| Compound | Symmetry | System | Method | Remark | Calculated electronic band gap [eV] | lab value |
|---|---|---|---|---|---|---|
| tetragonal Zr4CoAl | P4/mcc, no. 124 | - | r2SCAN meta-GGA | - | 0.00 | - |
| cubic Y4SiS3 | Pm-3m, no. 221 | - | HSE06 hybrid DFT | - | 0.00 | - |
| tetragonal MnFeCo6 | P4/mmm, no. 123 | - | r2SCAN meta-GGA | - | 0.00 | - |
| hexagonal Co3PdNi2(11-20) surface | P-6m2, no. 187 | 6.3 Å slab | r2SCAN meta-GGA | - | 0.00 | - |
| trigonal MoC2 | P321, no. 150 | spin polarization neglected | r2SCAN meta-GGA | - | 0.00 | - |
| trigonal MoV2S4Se2 | P-3m1, no. 164 | - | rVV10 | - | 0.00 | - |
| orthorhombic Cd4MgHgSe4Te2 | Pmm2, no. 25 | at 3 gigapascals | r2SCAN0+SOC | - | 1.99 | - |
| tetragonal In3GaP4 | I-42m, no. 121 | - | r2SCAN0 | - | 2.48 | In0.75Ga0.25P (P63mc): band gap = 1.6 eV (nanostructure, 10 K, photoluminescence assigned to band-to-band emission) |
| trigonal barium zincate | P3121, no. 152 | uniaxially strained by -3.6% along [0001], zero transverse strain | DD-r2SCANH | - | 5.25 | - |
| quadruple perovskite calcium copper ruthenate | - | - | HSE06 hybrid DFT | - | 0.37 | - |
| hexagonal SrZnGe | P-6m2, no. 187 | - | HSE06 hybrid DFT | - | 0.00 | - |
| tetragonal Al2TeSe4 | I4/m, no. 87 | (001) in-plane biaxial strain of +2%, no out-of-plane cell relaxation | HSE06 hybrid DFT | - | 2.26 | - |
| trigonal Ga2Al4AsSb5 | P3m1, no. 156 | - | r2SCAN+SOC | - | 0.43 | - |
| tetragonal LaYV2O8 | I-4, no. 82 | under biaxial strain of -1% in the (100) plane | r2SCAN meta-GGA | - | 3.20 | - |
| orthorhombic RbLiTb2S4 | Cmcm, no. 63 | - | HSE06 hybrid DFT | 4f levels left out | 2.80 | - |
| rhombohedral Cu5SeS4 | R-3m, no. 166 | - | r2SCAN+rVV10 | - | 0.00 | - |